At the PBEsol level, YCd₂NbO₆ [No. 146] shows an elastic stiffness c13 of 111.3 GPa, an elastic stiffness c33 of 184.5 GPa, an elastic stiffness c44 of 58.84 GPa, a ν_VRH of 0.335, a polycrystalline longitudinal sound velocity of 6.033 km s⁻¹ and a vt (polycrystal) of 3.006 km s⁻¹.
According to r2SCAN, cubic germanium monotelluride has a volumetric mass density of 6.23 g cm⁻³, an E_compound − E_competing phases of 70 meV/atom and an E_coh of 3.07 eV per atom. Measurements on GeTe (Fm-3m) find a density of 6.16 g/cm³ (cubic, 298 K). Measurements on GeTe (R3m) find a cohesive energy of 589 kJ/mol (heats of formation).
According to r2SCAN, a-Fe₇₀Cr₁₅B₁₅ (remark: a learned potential made the glass) has a harmonic heat capacity at 500 K of 0.487 kJ/(kg K) and a harmonic heat capacity at 600 K of 0.494 kJ/(kg K).
According to r2SCAN, a (010)-oriented Bi₄MnS₇ surface [No. 12] (Bi₄MnS₇ termination above Bi₄MnS₇, from the bulk band edges) has a surface ionisation energy of 5.16 eV.
At the r2SCAN level, LaMnOTe₂ [No. 12] shows an avg. on-site spring constant k of La of 128 N/m, an avg. on-site spring constant k of Mn of 89 N/m, an avg. on-site spring constant k of O of 101 N/m and an avg. on-site spring constant k of Te of 76 N/m.
At the r2SCAN level, Zr₂ON₂ [No. 5] shows an energy above the convex hull of 87 meV/atom, an E_coh of 7.08 eV per atom and a volumetric mass density of 5.83 g cm⁻³.
According to r2SCAN+rVV10, Cs₂MnS₂ [No. 72] has a me* along c of 0.62 m_0, an electron effective mass along the b axis of 0.78 m_0 and a me* along a of 1.3 m_0.
At the r2SCAN level, CsRb2EuF6 [C2/m] shows a Eu local moment of 5.87 Bohr magnetons.
According to r2SCAN, FeTeSe [No. 31] has a cell volume per atom of 18.8 Å³/atom.
According to r2SCAN, W2Mo [Cmcm] has a shear modulus of elasticity of 150 GPa and an E of 387 GPa.
At the HSE06 level, corundum-type titanium sesquioxide shows a cell volume per atom of 10.3 Å³/atom. Experimentally, it has a volume of 10.44 Å³/atom (diffraction).
According to r2SCAN, an Al-for-Ge substitution (site 3 of 3) in ordered Ge₀.₇₅Si₀.₂₅ [No. 26] (substitution level 1/24) has a calculated max. energy gap near EF of 0.333 eV and a calculated E_LUMO − E_HOMO of 0.000 eV.
At the r2SCAN+U level, Rb₂TlCo₂F₇ [No. 44] shows an average volume of rubidium atoms by Bader partitioning of 24.6 Å^3, an average volume of thallium atoms by Bader partitioning of 24.2 Å^3, an average volume of cobalt atoms by Bader partitioning of 9.1 Å^3 and an average volume of fluorine atoms by Bader partitioning of 13.7 Å^3.
According to r2SCAN+SOC, Y₃Rh₂Pt [No. 123] has a formation enthalpy of -1.02 eV per atom.
At the r2SCAN+rVV10 with HSE06 band edges level, a CdS(110) [F4̄3m]/Y₂O₃(110) [Ia3̄] junction shows a valence band lineup (film measured from the substrate) of 1.11 eV and a conduction band lineup (film measured from the substrate) of -2.46 eV.
According to r2SCAN + spin-orbit coupling, holes in Ba₂P₂TeO₉ [No. 2] has a Seebeck coefficient (1e+18 cm⁻³ doping, 600 K) of 730 μV K⁻¹, a Seebeck coefficient (1e+19 cm⁻³ doping, 600 K) of 532 μV K⁻¹, a Seebeck coefficient (1e+20 cm⁻³ doping, 600 K) of 333 μV K⁻¹ and a Seebeck coefficient (1e+21 cm⁻³ doping, 600 K) of 130 μV K⁻¹.
According to r2SCAN+U, LaFePoO6 [P-31c] has an energy above the convex hull of 38 meV/atom, a volumetric mass density of 6.43 g cm⁻³ and an E_form (SOC) of -1.860 eV per atom.
At the r2SCAN+U+rVV10 level, CrTiCl6 [C2/c] shows a magnetic moment of 0.00 μ_B/atom.
According to PET-OMat-S (machine-learned potential), Ti5CoZn4 [P4/mmm] has a G_VRH of 34.51 GPa, a VRH Young's modulus of 94.34 GPa, an elastic stiffness c11 of 143.3 GPa, an elastic stiffness c12 of 101.5 GPa, an elastic stiffness c13 of 110.2 GPa and an elastic stiffness c33 of 132.2 GPa.
At the r2SCAN+U and HSE06 level, Sr₂MnSi₂O₇ melilite shows a position of the strongest infrared absorption band of 904 cm-1, an absolute infrared intensity of the most intense band of 1523 km/mol, a total integrated IR intensity of 6895 km/mol and a highest longitudinal-optic (LO) polar mode frequency of 1068 cm-1.
At the r2SCAN level, K₂CuNbS₄ [No. 70] shows a r2SCAN-calculated gap in the absence of spin-orbit effects of 2.21 eV.
At the LDA level, TiMo3 [P21/m] shows a N(E) within ~0.2 eV of EF of 0.641 states/eV per atom.
At the r2SCAN+U level, NbVO₄ [No. 5] shows an energy above the convex hull of 62 meV/atom and a volumetric mass density of 4.70 g cm⁻³.
At the RPBE level, a (110)-oriented CsCl-type zirconium cobalt surface (remark: on (110), C next to Zr, H to Co and Zr) shows a DFT-RPBE CH₄ dissociation barrier starting from the gas-phase molecule of 0.861 eV and a CH₄ dissociation TS energy (RPBE) of 0.86 eV.